Simulation summary

We ran PBEsol+DMFT at 600 K with a fixed double counting, paramagnetic on Ni3Pt5Zn2 (Cmmm) (double counting: fixed, kelvin: 600) and found that its E_g (DMFT, paramagnetic) is 0.0 eV, its DMFT mass enhancement 1/Z is 1.6, its Sommerfeld coefficient γ per formula unit from DMFT is 45.7 mJ/(mol K²), its largest long-time local moment (z component, paramagnetic DMFT) is 0.3 μ_B and its highest DMFT-calculated instantaneous local moment along the quantization axis is 1.06 μ_B.

When Al1 In1 N1 Sb1 (#160) (ε_biax = -1% in the (0001) plane) is calculated with DFT-LDA, the density of states N(E) averaged over approximately E_F ± 0.2 eV is 0.281 states/eV per atom and the average in-plane stress (σ_xx + σ_yy)/2 (tensile > 0) is -1.189 GPa.

We ran r2SCAN meta-GGA on Fe1 Ni1 P1 (#216) (nonmagnetic calculation) and found that its density is 7.09 g cm⁻³, its energy of cohesion is 4.59 eV/atom and its density of states at the Fermi level is 0.573 per eV per atom.

We ran r2SCAN+U on Cr1 F6 Li1 V1 (#149) and found that its net magnetization is 0.0 Bohr magnetons per atom.

We ran PET-MAD-S 1.6 (machine-learned potential) on WIr2Ti (P4/mmm) and found that its C44 is 78.03 GPa, its Hill-averaged Poisson ratio is 0.326, its v_L (polycrystal) is 4.578 km/s, its v_t (polycrystal) is 2.329 km/s and its θ_D^el is 315.1 K.

When zinc-blende beryllium sulphide (uniaxial [111] strain of -3%) is calculated with GGA-PBEsol, the lowest zone-center optical phonon frequency (negative if imaginary) is 586.0 cm⁻¹.

We ran revPBE+D3(BJ) on w-boron nitride (#186) and found that its computed band-gap energy is 5.3 eV. When BN (hexagonal (hBN), P63/mmc) is measured, the optical gap is 5.9 eV (electron energy loss spectroscopy).

We ran r2SCAN meta-GGA on LiSnP (R3m) and found that its high-frequency dielectric constant ε_∞ is 9.33, its minimum optical vibrational frequency is 22 cm⁻¹, its highest optical phonon frequency for q → 0 including the nonanalytic term is 368 cm⁻¹ and its Li vibrational wavenumber (in phase with its own images) is 242 cm⁻¹.

We ran GGA-PBEsol on B2 RuGa (#221) and found that its electrical resistivity at 300 K is 11 uOhm cm.

When NaSbO₂ (sodium antimonite) (#15) is calculated with r2SCAN+rVV10 with independent particles and HSE06's gap, the high-frequency dielectric constant ε_∞ in the independent-particle approximation is 4.33, the polarization anisotropy of the absorption onset is 1.04 eV, the maximum theoretical power conversion efficiency (PCE) of a solar absorber layer 500 nm thick is 10.4 % and the optical absorption coefficient α at 589 nm is 0.00 per μm.

When Br1 Cl5 Cs2 (#166) is calculated with HSE06 hybrid DFT, the average volume per atom is 35 Å3/atom.

When a slab model of the (11-20) surface of C2 Hf1 Si1 (around 10 Å in thickness, indices relative to the ordered structure's axes, outermost Hf exchanged for Ta) is calculated with vdW-DF-cx, the computed band-gap energy is 0.0 eV.